Calculated properties

formula & symmetry & system & theory & remark & result & measured \\
\hline
MnCo5Al4 & P4/mmm & - & r2SCAN, from the optical spectrum & - & Drude plasma energy ħω_p 3.29 eV & - \\
HfZr$_{3}$O$_{8}$ & P1 & point defect Al$_{\mathrm{Zr}}$, 1a position (0.53, 1.0, 0.5), optimal growth conditions for forming this defect & r2SCAN with HSE06 band edges & - & defect formation energy at the valence band maximum (q = +1) 1.34 eV; defect formation energy at the valence band maximum (q = 0) 2.66 eV; defect formation energy at the valence band maximum (q = -1) 3.80 eV & - \\
C$_{10}$H$_{15}$N$_{3}$OS & P-1 & - & r2SCAN+rVV10 & - & m$_{e}$* (DOS) 5.1 m0; conduction band effective density of states N$_{c}$ at 300 K 2.9e+20 per cm³; splitting between the lowest and second-lowest conduction bands 0.06 eV; m$_{h}$* 6.1 m0; hole DOS mass m$_{dh}$ 6.5 m0; effective density of states for holes at T = 300 K 4.2e+20 per cm³ & - \\
BaTiO3/LaScO3 on KNbO3(001) & - & - & a dielectric-dependent hybrid + SOC & - & valence band lineup (BaTiO$_{3}$ measured from LaScO$_{3}$) 0.209 eV; computed band gap E$_{g}$ of BaTiO$_{3}$ 3.18 eV; computed band gap E$_{g}$ of LaScO$_{3}$ 6.20 eV & - \\
Y3O4Cl & Cmcm & at 600 K & r²SCAN & - & 3rd-order/2nd-order force ratio in percent for thermal displacements with classical statistics 20; percentage contribution of four-phonon processes to the scattering of heat-carrying phonons 20; coherence contribution to lattice thermal conductivity in percent 20 & - \\
Y$_{2}$Pt$_{3}$AuSi$_{4}$ & P-4m2 & - & r²SCAN & - & plasma frequency 5.28 eV; v$_{F}$,rms 7.52 ×10⁵ m/s; ρλ 13.5 ×10⁻¹⁶ Ω m²; smallest intraband plasma frequency 4.07 eV; ħω_p (max) 5.79 eV; ρ × λ (best axis) 11.4 ×10⁻¹⁶ Ω m² & - \\
Ba$_{2}$SrTi$_{3}$O$_{9}$ & Cmm2 & conduction electrons & r2SCAN + SOC & - & peak relaxation-time-normalized power factor at 300 K 9.8 ×10¹⁰ W/(m K² s); peak relaxation-time-normalized power factor at 600 K 24 ×10¹⁰ W/(m K² s) & - \\
SrHgSiS4 & Ama2 & - & r2SCAN+rVV10 & - & electric field gradient V$_{zz}$ at Sr -3.45 ×10²¹ V/m²; EFG asymmetry parameter η at the Sr site 0.70; magnitude of e²qQ/h at the Sr site 25.4 MHz; highest nuclear quadrupole resonance frequency of strontium 4.06 MHz; electric field gradient V$_{zz}$ at Si -1.18 ×10²¹ V/m²; EFG asymmetry parameter η at the Si site 0.91 & - \\
BeHfTe & Cmcm & - & HSE06 & - & computed bandgap energy 0.00 eV & - \\
CaY$_{2}$Ag$_{6}$ & P6/mmm & - & r²SCAN & - & shortest Ag–Ag distance 2.70 angstrom; shortest Y–Ag distance 3.23 angstrom; shortest Ca–Ag distance 3.24 angstrom & - \\
Li$_{4}$(O$_{2}$)$_{9}$ & P2$_{1}$/c & - & r²SCAN & - & incompressibility 12 GPa & - \\
Ca$_{2}$AgO$_{6}$I & R3 & +3% axial strain in the [1-100] direction & r²SCAN & without LO-TO splitting & top zone-centre optical mode 666 1/cm & - \\
La$_{4}$SnAs$_{2}$ & I-42d & - & r2SCAN+rVV10 & - & shortest La–As distance 3.03 angstrom; shortest La–Sn distance 3.21 angstrom & - \\
Ag$_{3}$Al$_{5}$ & Cm & - & r²SCAN & - & reflectivity (450 nm) 80 %; reflectivity (550 nm) 78 %; reflectivity (633 nm) 79 %; reflectivity (650 nm) 79 % & - \\
K$_{2}$AuAs & Cmcm & - & r2SCAN+rVV10 & - & m$_{e}$* along c 0.14 m0; effective mass of electrons along the crystallographic a axis 0.66 m0; electron effective mass along the b axis 0.87 m0 & - \\
LuNbO$_{4}$ & P2/c & point defect Cl$_{\mathrm{O}}$, 4g site at (0.25, 0.07, 0.59) & r2SCAN with HSE06 band edges & further charges may be stable & unpaired electron count at charge +1 0.00; unpaired electron count at charge 0 1 & - \\
MgBe$_{3}$Se$_{4}$ & I-42m & - & DD-RSH-CAM with spin-orbit coupling & - & computed DD-RSH-CAM direct–fundamental gap difference E$_{g}$,dir − E$_{g}$ 0.00 eV & - \\
YRhGe & Pnma & - & r²SCAN & - & rms Fermi velocity √⟨v_F²⟩ 0.41 ×10⁶ m/s; ω$_{log}$ 14 meV; root-mean-square phonon energy ħω_2 weighted by electron–phonon coupling 16 meV; λ⟨(ħω)²⟩ 100 meV²; λ-weighted median phonon energy 14 meV; highest phonon energy ħω_max 30 meV & - \\
CaRh$_{4}$Ga$_{8}$ & I4/mmm & - & r²SCAN & - & shortest Rh–Ga distance 2.56 angstrom; shortest Ga–Ga distance 2.67 angstrom; shortest Ca–Ga distance 2.96 angstrom & - \\
ZnVPN$_{4}$ & I2$_{1}$2$_{1}$2$_{1}$ & temperature: 300 & Boltzmann equation in PET-MAD, on a structure that the potential relaxed and DFT didn't & - & directionally averaged lattice contribution to the thermal conductivity at 300 K (MLFF + BTE) 16.52 W/m·K; phonon thermal conductivity in the direction of highest conductivity at 300 K from Boltzmann transport calculations with an ML potential 19.03 W/m·K; phonon thermal conductivity κ$_{ph}$ in the direction where it is lowest, from the Boltzmann equation with an ML potential at 300 K 15.07 W/m·K; κ$_{L}$,max/κ$_{L}$,min at 300 K (MLIP, BTE) 1.26; average isotopically pure lattice thermal conductivity at 300 K (BTE, machine-learning potential) 16.85 W/m·K; avg. phonon linewidth/frequency (300 K, BTE, ML potential) 0.89 % & - \\
Ag$_{2}$InAlTe$_{4}$ & I-4 & (110) surface plane, outermost layer Te, subsurface AgIn, from the bulk band edges & r2SCAN+rVV10 & - & valence band maximum below the vacuum level 5.29 eV & - \\
LaPdGeN & P4/nmm & (100) surface plane, d$_{slab}$ = 5.9 Å & r²SCAN & - & work function Φ 2.99 eV & - \\
NbFe$_{0.75}$Rh$_{0.25}$P & Pnma & chemically disordered alloy & r²SCAN & - & formation energy per atom -0.82 eV/atom & - \\
Ag$_{2}$HgSiSe$_{4}$ & I-42m & - & PBEsol & - & modulus of elasticity in shear 15 GPa; elastic modulus (E) 41 GPa & - \\
La$_{2}$AgAl$_{2}$ & C2/m & - & r²SCAN & - & 400–700 nm absorption cross section per volume of a sphere in water in the small-particle limit 15 μm²/μm³; 700–1350 nm absorption cross section per volume of a sphere in water in the small-particle limit 4.1 μm²/μm³ & - \\
Al8PAs5Sb2 & R3m & +1% biaxial strain in the (11-20) plane & SCAN+rVV10 & - & computed lowest direct band-gap energy E$_{dir}$ 0.924 eV & - \\
SrIn$_{5}$ & F-43m & point defect Ag$_{\mathrm{In}}$ (6-fold site), on 1 of 20 sublattice sites & r2SCAN+D3(BJ)-ATM & doubtful & substitutional energy 0.04 eV & - \\
In$_{2}$GaI$_{5}$ & Cm & - & r2SCAN+rVV10 & - & electric field gradient V$_{zz}$ at In -8.64 ×10²¹ V/m²; EFG asymmetry parameter η at the In site 0.50; magnitude of e²qQ/h at the In site 161 MHz; highest nuclear quadrupole resonance frequency of indium 26.3 MHz; electric field gradient V$_{zz}$ at Ga 1.58 ×10²¹ V/m²; EFG asymmetry parameter η at the Ga site 0.59 & - \\
Y$_{8}$Ge$_{5}$Te & I-4 & - & r²SCAN & - & net spin moment μ$_{S}$ from a spin-orbit calculation 1.97 μB per formula unit & - \\
copper(001)/V-terminated cubic perovskite-structured SrVO$_{3}$(001) interface & - & - & r2SCAN+rVV10 & - & interfacial cleavage energy 1.36 J/m^2; min(W$_{sep}$, 2γ_metal) 1.36 J/m^2; Young–Dupré contact angle 109 degrees; interfacial distance 2.10 angstrom & - \\
SrOs$_{4}$Sb$_{12}$ & Im-3 & 189Os Mössbauer parameters & r²SCAN & - & Os IS (vs. 189Ir source) 0.78 mm/s & - \\
stannite Cu$_{2}$HgSnS$_{4}$ & - & P = 6 GPa & HSE06 & - & computed lowest direct band-gap energy E$_{dir}$ 0.879 eV; optical transition energy (median) 5.084 eV & Cu2HgSnS4 (I-42m) at ambient pressure: optical gap 0.9 eV (at an unstated temperature) \\